Calculations on HoRhO3 (space group Pnma) with r2SCAN yield an average volume per atom of 11.2 A^3/atom.
Calculations on CrNi$_2$Ag (space group P4/mmm) (at 10 GPa) with PBEsol yield an average volume per atom of 11.6 A^3/atom.
With r2SCAN+rVV10, we obtain for Sn$_2$MoO$_7$ (space group P2$_1$/c) an average volume per atom of 12.2 A^3/atom.
Calculations on NbW (space group Cmmm) with LAK yield an average volume per atom of 17.4 A^3/atom.
Calculations on ordered InAl$_{0.5}$Ga$_{0.5}$Se$_3$ (space group P1) (at 4 GPa) with PET-OMAD-S+D3(BJ) (machine-learned potential) yield an average volume per atom of 22.8 A^3/atom.
In the lab, unstrained Li3GaN2 (Ia-3) shows a volume of 9.20 Å³/atom (diffraction). With PET-OMat-S (machine-learned potential), we obtain for Li$_3$GaN$_2$ (space group Ia$\bar{3}$) (-2% biaxial strain in the (110) plane) an average volume per atom of 9.1 A^3/atom.
As measured, unstrained InSb (F-43m) has a volume of 33.85 Å³/atom (diffraction). Calculations on zinc-blende InSb (space group F$\bar{4}$3m) (+1.6% biaxial strain in the (110) plane) with HSE06 yield an average volume per atom of 35.8 A^3/atom.
Calculations on InSb3 (space group R-3m) with r2SCAN+rVV10 yield an average volume per atom of 29.3 A^3/atom.
With r2SCAN, we obtain for YFe4As2 (space group P42/mnm) an average volume per atom of 15.2 A^3/atom.
With PBEsol, we obtain for Cu$_2$ZrS$_3$ (space group C2/m) an average volume per atom of 18.0 A^3/atom.
Calculations on SnBiP (space group C2/m) with r2SCAN+rVV10 yield an average volume per atom of 26.9 A^3/atom.
With HSE06, we obtain for Sr$_2$HgAs$_2$ (space group Cmc2$_1$) an average volume per atom of 28.9 A^3/atom.